Computed values

Within HSE06 hybrid DFT, F<sub>3</sub>Nb<sub>2</sub>O<sub>3</sub> (Cmm2, orthorhombic) is found to have a magnetic moment per atom of 0.00 μB/atom.

Fe3Co3Si2 (Pmmm) was studied in r2SCAN meta-GGA, where its magnetic moment per atom equals 1.38 μB/atom. Experiment gives Fe1.5Co1.5Si (alloy, Fm-3m) a saturation moment per atom of 1.405 μB (1.8 K, SQUID magnetometry).

O<sub>5</sub>Rb<sub>8</sub> (C2/m, monoclinic) was studied in r2SCAN+rVV10, where its magnetic moment per atom equals 0.00 μB/atom.

Within r2SCAN+rVV10, monoclinic MoO2 (P21/c) is found to have a magnetic moment per atom of 0.00 μB/atom.

Within HSE06 hybrid DFT, La<sub>3</sub>O<sub>6</sub>V (Cmc2<sub>1</sub>, orthorhombic) (remark: the magnetic order is undecided) is found to have a magnetic moment per atom of 0.20 μB/atom.

Mo7Re4RuAl2 (P4/mmm) was studied in r2SCAN meta-GGA, where its magnetic moment per atom equals 0.00 μB/atom.

Within r2SCAN+rVV10, IrLa<sub>6</sub>Te<sub>5</sub> (C2/m, monoclinic) is found to have a magnetic moment per atom of 0.11 μB/atom.

CuOTl (Pnma, orthorhombic) was studied in r2SCANh, where its magnetic moment per atom equals 0.00 μB/atom.